First-principles data

DFT-PBE predicts that delta′-niobium mononitride has a density of states within about 0.2 eV of the Fermi level of 0.207 states/eV per atom and a mean Fermi velocity of 4.556 10⁵ m/s.

DFT (r2SCAN) predicts that SrPd2As2 [P4/mmm, no. 123] has a volume of 20.2 Å³ per atom.

As measured, Pb5As3O9Cl (P63/m) has a density of 7.27 g/cm³ (finnemanite, given as specific gravity). r²SCAN+rVV10 gives finnemanite (Pb5As3O9Cl) a density of 7.44 g/cm³, an energy above competing phases of -16 meV/atom and a cohesive energy of 4.27 eV/atom.

r²SCAN+rVV10 gives PtBrCl [Cm, no. 8] a formation energy of -0.37 eV per atom.

r²SCAN+U gives LiGaCr4O8 [F-43m] a density of 4.87 g/cm³ and an energy above competing phases of -26 meV/atom.

DFT (r2SCAN) gives MgIr4GaAl2 [P4/mmm, no. 123] a volume of 13.8 Å³ per atom.

DFT-PBE gives a (100) slab of LaMnFeGe2 [I-4m2, no. 119] (6.2-Å-thick slab) a work function of 3.67 eV.

DFT-PBEsol predicts that ScBeCF [R-3m] has a theoretical least direct gap of 2.07 eV.

DFT (r2SCAN) gives W5B2 [Cmmm, no. 65] (without spin polarization) a formation energy of -0.20 eV per atom.

DFT (r2SCAN) gives BeGa2I4 [P21, no. 4] a density of 4.34 g/cm³, an energy above competing phases of 68 meV/atom and a cohesive energy of 2.52 eV/atom.

DFT-PBE predicts that TiCo4P [R3m, no. 160] has a density of 7.59 g/cm³, an energy above competing phases of 164 meV/atom, a cohesive energy of 5.22 eV/atom and a states at Fermi level of 1.33 per eV per atom.

rev-vdW-DF2 gives Ge2Bi2SeTe4 [Cm, no. 8] (under biaxial strain of +1% in the (001) plane) a theoretical smallest direct gap of 0.321 eV.

r²SCAN+rVV10 gives CuTaS2 [P63mc, no. 186] a formation energy of -0.93 eV per atom.

Measurements on NaZnSb (P4/nmm) at ambient pressure find a volume of 24.61 Å³/atom (diffraction). optB86b-vdW predicts that NaZnSb (sodium zinc antimonide) [P4/nmm, no. 129] (3 GPa) has a volume of 22.5 Å³ per atom.

DFT (r2SCAN) gives Li3LaBi2 [P-3m1, no. 164] a bulk modulus of 39 GPa.

HSEsol predicts that LiSiP [Imm2, no. 44] has a net magnetic moment of 0.00 μB per atom.

DFT (r2SCAN) predicts that La3BN4 [Pna21, no. 33] has a net magnetic moment of 0.00 μB per atom.

HSE06@PBE predicts that a (11-20) slab of GaAlN2 [P3m1, no. 156] (9.4-Å-thick slab) has a theoretical smallest direct gap of 3.643 eV.

When GeO2 (amorphous) is measured, the Poisson's ratio is 0.192, the longitudinal speed of sound is 3510 m/s and the transverse speed of sound is 2.21 km/s (290 K). When GeO2 (tetragonal, P42/mnm) is measured, the Debye temperature is 870 K. DFT-PBEsol predicts that β-cristobalite-type germanium oxide [I-42d, no. 122] has an elastic constant C33 of 46.93 GPa, an elastic constant C44 of 16.71 GPa, a Poisson's ratio (Hill average) of 0.236, a longitudinal speed of sound in a polycrystal of 3.700 km/s, a transverse speed of sound in a polycrystal of 2.175 km/s and an elastic Debye temperature of 284.1 K.

MACE-MPA-0 (machine-learned potential) predicts that NiVPt [P4/mmm, no. 123] (superlattice with 2/2 periodicity) has a volume of 15.2 Å³ per atom.

DFT-PBE predicts that TiSiO4 (titanium orthosilicate) [F-43m, no. 216] (remark: doubtful: it includes the strain energy of another functional's geometry) has a formation energy of -2.84 eV per atom.

r²SCAN+rVV10 predicts that La4Y2B2N7 [C2/m, no. 12] has a spin polarisation of the current, negative for the minority spin of 0.0 %, a root-mean-square Fermi velocity of 4.46 10⁵ m/s, a lowest plasma frequency of any direction of 0.84 eV, a resistivity times mean free path of 80.7 10⁻¹⁶ Ω m², a resistivity times mean free path, along the best axis of 38.1 10⁻¹⁶ Ω m² and a resistivity times mean free path, along the worst axis of 277.0 10⁻¹⁶ Ω m².

Experimentally, LaCuOS (P4/nmm) has a band gap of 3.1 eV and a density of 6.14 g/cm³ (measured density). r²SCANh predicts that LaCuOS (lanthanum copper oxysulfide) [P4/nmm, no. 129] has a theoretical least direct gap of 2.72 eV, a density of 6.15 g/cm³ and an energy above competing phases of -34 meV/atom.

DFT-PBEsol predicts that B2 AuMg [Pm-3m] has a density of states within about 0.2 eV of the Fermi level of 0.276 states/eV per atom, a mean Fermi velocity of 13.07 10⁵ m/s, a shear modulus (Hill average) of 33.62 GPa, a Young's modulus (Hill average) of 90.14 GPa, an elastic constant C11 of 113.2 GPa and an elastic constant C12 of 84.76 GPa.